{"compound": "MoOF3", "space_group": "Cm", "system": "at 300 K", "method": "r2SCAN+U+rVV10", "κ_L,a [W/(m K)]": 5.9, "phonon thermal conductivity along b [W/(m K)]": 1.4, "κ_L,c [W/(m K)]": 6.2}
{"compound": "Sr3TaAs3O", "space_group": "Pnma", "system": "at 300 K", "method": "r2SCAN+rVV10", "phonon thermal conductivity [W/(m K)]": 3.5, "isotopically pure κ_ph [W/(m K)]": 3.5, "lattice thermal conductivity at a crystallite size of 100 nm [W/(m K)]": 2.2, "lattice thermal diffusivity α_L [mm²/s]": 2.5, "constant-volume volumetric heat capacity ρc_v [MJ/(m³ K)]": 1.39, "anharmonic phonon line width in % of frequency (heat-capacity-weighted average)": 1.2}
{"compound": "BiTeI", "space_group": "P3m1", "system": "at 300 K", "method": "r2SCAN+rVV10", "phonon thermal conductivity [W/(m K)]": 2.3, "isotopically pure κ_ph [W/(m K)]": 2.3, "lattice thermal conductivity at a crystallite size of 100 nm [W/(m K)]": 1.7, "lattice thermal diffusivity α_L [mm²/s]": 2.2, "constant-volume volumetric heat capacity ρc_v [MJ/(m³ K)]": 1.06, "anharmonic phonon line width in % of frequency (heat-capacity-weighted average)": 1.6, "lab value": "thermal conductivity = 1 W/(m K) (polycrystal, 300 K, less the electrons' part, laser flash with Dulong-Petit heat capacity)"}
{"compound": "PdSe6Br2", "space_group": "P-1", "system": "at 600 K", "method": "r2SCAN+rVV10", "phonon thermal conductivity [W/(m K)]": 0.68, "isotopically pure κ_ph [W/(m K)]": 0.68, "lattice thermal conductivity at a crystallite size of 100 nm [W/(m K)]": 0.61, "lattice thermal diffusivity α_L [mm²/s]": 0.45, "constant-volume volumetric heat capacity ρc_v [MJ/(m³ K)]": 1.53, "anharmonic phonon line width in % of frequency (heat-capacity-weighted average)": 5.1}
{"compound": "La3BO3N2", "space_group": "Pnma", "system": "at 300 K", "method": "r²SCAN", "phonon thermal conductivity [W/(m K)]": 2.9, "isotopically pure κ_ph [W/(m K)]": 2.9, "lattice thermal conductivity at a crystallite size of 100 nm [W/(m K)]": 2.4, "lattice thermal diffusivity α_L [mm²/s]": 1.3, "constant-volume volumetric heat capacity ρc_v [MJ/(m³ K)]": 2.20, "anharmonic phonon line width in % of frequency (heat-capacity-weighted average)": 2.6}
{"compound": "HfZrO4", "space_group": "P21", "system": "at 300 K", "method": "r²SCAN", "phonon thermal conductivity [W/(m K)]": 8.8, "isotopically pure κ_ph [W/(m K)]": 8.9, "lattice thermal conductivity at a crystallite size of 100 nm [W/(m K)]": 5.7, "lattice thermal diffusivity α_L [mm²/s]": 3.2, "constant-volume volumetric heat capacity ρc_v [MJ/(m³ K)]": 2.78, "anharmonic phonon line width in % of frequency (heat-capacity-weighted average)": 1.8}
{"compound": "SrMnO(BO3)", "space_group": "Pnma", "system": "at 600 K", "method": "r2SCAN+U", "κ_L,a [W/(m K)]": 1.5, "phonon thermal conductivity along b [W/(m K)]": 2.3, "κ_L,c [W/(m K)]": 1.8}
{"compound": "ZnNiSnO4", "space_group": "Imma", "system": "at 300 K", "method": "r2SCAN+U", "phonon thermal conductivity [W/(m K)]": 25, "isotopically pure κ_ph [W/(m K)]": 25, "lattice thermal conductivity at a crystallite size of 100 nm [W/(m K)]": 9.5, "lattice thermal diffusivity α_L [mm²/s]": 8.7, "constant-volume volumetric heat capacity ρc_v [MJ/(m³ K)]": 2.81, "anharmonic phonon line width in % of frequency (heat-capacity-weighted average)": 1.2}
{"compound": "Ga3AlP4", "space_group": "I-42m", "system": "at 600 K", "method": "r²SCAN", "κ_L,a [W/(m K)]": 24, "phonon thermal conductivity along b [W/(m K)]": 24, "κ_L,c [W/(m K)]": 24}
{"compound": "La4N2Te3", "space_group": "C2/m", "system": "at 600 K", "method": "r2SCAN+rVV10", "κ_L,a [W/(m K)]": 0.60, "phonon thermal conductivity along b [W/(m K)]": 1.6, "κ_L,c [W/(m K)]": 0.72}
{"compound": "CrTeS", "space_group": "P3m1", "system": "at 300 K", "method": "r2SCAN+rVV10", "remark": "metallic, and in good metals electrons carry most of the heat; the lattice part leaves out scattering by electrons, so may be too high", "κ_L,a [W/(m K)]": 6.7, "phonon thermal conductivity along b [W/(m K)]": 6.7, "κ_L,c [W/(m K)]": 1.3}
{"compound": "beta′-Mg9Si5", "system": "at 600 K", "method": "r²SCAN", "phonon thermal conductivity [W/(m K)]": 1.5, "isotopically pure κ_ph [W/(m K)]": 1.5, "lattice thermal conductivity at a crystallite size of 100 nm [W/(m K)]": 1.4, "lattice thermal diffusivity α_L [mm²/s]": 0.73, "constant-volume volumetric heat capacity ρc_v [MJ/(m³ K)]": 2.08, "anharmonic phonon line width in % of frequency (heat-capacity-weighted average)": 6.6}
{"compound": "AgPd2(PO4)2", "space_group": "Fddd", "system": "at 600 K", "method": "r²SCAN", "phonon thermal conductivity [W/(m K)]": 2.7, "isotopically pure κ_ph [W/(m K)]": 2.7, "lattice thermal conductivity at a crystallite size of 100 nm [W/(m K)]": 2.1, "lattice thermal diffusivity α_L [mm²/s]": 0.88, "constant-volume volumetric heat capacity ρc_v [MJ/(m³ K)]": 3.09, "anharmonic phonon line width in % of frequency (heat-capacity-weighted average)": 3.7}
{"compound": "langasite-type Ba3Ga2Ge4O14", "system": "at 600 K", "method": "r²SCAN", "phonon thermal conductivity [W/(m K)]": 2.2, "isotopically pure κ_ph [W/(m K)]": 2.3, "lattice thermal conductivity at a crystallite size of 100 nm [W/(m K)]": 1.8, "lattice thermal diffusivity α_L [mm²/s]": 0.82, "constant-volume volumetric heat capacity ρc_v [MJ/(m³ K)]": 2.72, "anharmonic phonon line width in % of frequency (heat-capacity-weighted average)": 4.1}
{"compound": "Ba4SeS3", "space_group": "P2/m", "system": "at 600 K", "method": "r2SCAN+rVV10", "κ_L,a [W/(m K)]": 1.8, "phonon thermal conductivity along b [W/(m K)]": 1.9, "κ_L,c [W/(m K)]": 2.1}
{"compound": "MgCdTeSe", "space_group": "Cc", "system": "at 300 K", "method": "r2SCAN+rVV10", "phonon thermal conductivity [W/(m K)]": 4.3, "isotopically pure κ_ph [W/(m K)]": 4.4, "lattice thermal conductivity at a crystallite size of 100 nm [W/(m K)]": 2.1, "lattice thermal diffusivity α_L [mm²/s]": 3.3, "constant-volume volumetric heat capacity ρc_v [MJ/(m³ K)]": 1.29, "anharmonic phonon line width in % of frequency (heat-capacity-weighted average)": 1.5}
{"compound": "Sr2MgBiSb", "space_group": "Cmc21", "system": "at 600 K", "method": "r2SCAN+rVV10", "κ_L,a [W/(m K)]": 1.1, "phonon thermal conductivity along b [W/(m K)]": 0.62, "κ_L,c [W/(m K)]": 0.73}
{"compound": "HoAsS", "space_group": "Pnma", "system": "at 300 K", "method": "r²SCAN", "remark": "metallic, and in good metals electrons carry most of the heat; the lattice part leaves out scattering by electrons, so may be too high", "phonon thermal conductivity [W/(m K)]": 8.9, "isotopically pure κ_ph [W/(m K)]": 9.0, "lattice thermal conductivity at a crystallite size of 100 nm [W/(m K)]": 6.5, "lattice thermal diffusivity α_L [mm²/s]": 4.7, "constant-volume volumetric heat capacity ρc_v [MJ/(m³ K)]": 1.90, "anharmonic phonon line width in % of frequency (heat-capacity-weighted average)": 0.74}
{"compound": "ZnSiAs2", "space_group": "R3m", "system": "at 600 K", "method": "r²SCAN", "remark": "metallic, and in good metals electrons carry most of the heat; the lattice part leaves out scattering by electrons, so may be too high", "κ_L,a [W/(m K)]": 8.5, "phonon thermal conductivity along b [W/(m K)]": 8.5, "κ_L,c [W/(m K)]": 5.7}
{"compound": "Li2CaSiO4", "space_group": "I-42m", "system": "at 600 K", "method": "r²SCAN", "κ_L,a [W/(m K)]": 4.3, "phonon thermal conductivity along b [W/(m K)]": 4.3, "κ_L,c [W/(m K)]": 2.9}
{"compound": "K2SrZn2O4", "space_group": "C2/m", "system": "at 300 K", "method": "r²SCAN", "phonon thermal conductivity [W/(m K)]": 2.8, "isotopically pure κ_ph [W/(m K)]": 2.8, "lattice thermal conductivity at a crystallite size of 100 nm [W/(m K)]": 2.1, "lattice thermal diffusivity α_L [mm²/s]": 1.3, "constant-volume volumetric heat capacity ρc_v [MJ/(m³ K)]": 2.15, "anharmonic phonon line width in % of frequency (heat-capacity-weighted average)": 5.2}
{"compound": "CdInPSe", "space_group": "R3m", "system": "at 600 K", "method": "r2SCAN+rVV10", "κ_L,a [W/(m K)]": 4.2, "phonon thermal conductivity along b [W/(m K)]": 4.2, "κ_L,c [W/(m K)]": 3.6}
{"compound": "LiFeGe2O6", "space_group": "C2/c", "system": "at 600 K", "method": "r2SCAN+U", "κ_L,a [W/(m K)]": 2.4, "phonon thermal conductivity along b [W/(m K)]": 2.5, "κ_L,c [W/(m K)]": 3.7}
{"compound": "Ba2CaIn2As4", "space_group": "C2/m", "system": "at 300 K", "method": "r2SCAN+rVV10", "κ_L,a [W/(m K)]": 1.3, "phonon thermal conductivity along b [W/(m K)]": 2.1, "κ_L,c [W/(m K)]": 1.2}